{"formula": "Mn7As8", "sg": "Fm-3m", "xc": "DFT (r2SCAN)", "largest site-resolved magnetic moment [μB]": 3.86, "net magnetization [T]": 1.07, "magnitude of the spin polarization at the Fermi level [%]": 60, "min(E_non-FM) − E_FM [meV per magnetic atom]": 39}
{"formula": "Cu2NiTaO6", "sg": "P1", "xc": "r2SCAN+U", "net magnetic moment μ [μB/atom]": 0.00}
{"formula": "zinc metagermanate (ZnGeO3)", "sg": "C2/c", "case": "evaluated at temperature T = 600 K", "xc": "DFT (r2SCAN)", "a-axis κ_ph within one 100 nm crystallite [W m⁻¹ K⁻¹]": 1.8, "phonon thermal conductivity in the b direction inside one 100 nm grain [W m⁻¹ K⁻¹]": 1.5, "lattice thermal conductivity along the c axis within a single 100 nm grain [W m⁻¹ K⁻¹]": 2.4}
{"formula": "Zr5MoRh4", "sg": "P4/mmm", "xc": "DFT (r2SCAN)", "reflectance dip wavelength [nm]": 420, "dip reflectance [%]": 44}
{"formula": "Pd3AgBi", "sg": "P21/m", "xc": "r2SCAN+rVV10", "modulus of rigidity [GPa]": 30, "Young's modulus E [GPa]": 84}
{"formula": "dimorphite (As4S3)", "sg": "Pnma", "xc": "r2SCAN+rVV10", "V/N [Å³/atom]": 26.5, "observed": "volume 26.08 Å³/atom (diffraction)"}
{"formula": "K2PbCrCl6", "sg": "P-1", "xc": "r2SCAN+U+rVV10", "electron effective mass m_n* (density of states) [m₀]": 6.7, "CB effective density of states at room temperature [per cm³]": 4.4e+20, "energy separation to the next conduction band of the same spin [eV]": 1.29, "m_h* [m₀]": 4.1, "valence-band density-of-states effective mass [m₀]": 4.0, "valence band effective density of states N_v at room temperature [per cm³]": 2e+20}
{"formula": "wurtzite beryllium monoxide", "sg": "P63mc", "case": "[11-20]–[1-100] shear strain: +1.8%", "xc": "HSE06+BSE", "lowest direct exciton binding energy [eV]": 0.661, "photon energy of the first optically allowed exciton resonance [eV]": 8.958, "real part of the complex refractive index at 589 nm with excitonic effects": 1.791, "observed": "unstrained BeO (hexagonal, P63mc): refractive index 1.72 (at 589 nm); unstrained BeO (wurtzite, P63mc): exciton binding energy 175 meV, or 0.175 eV"}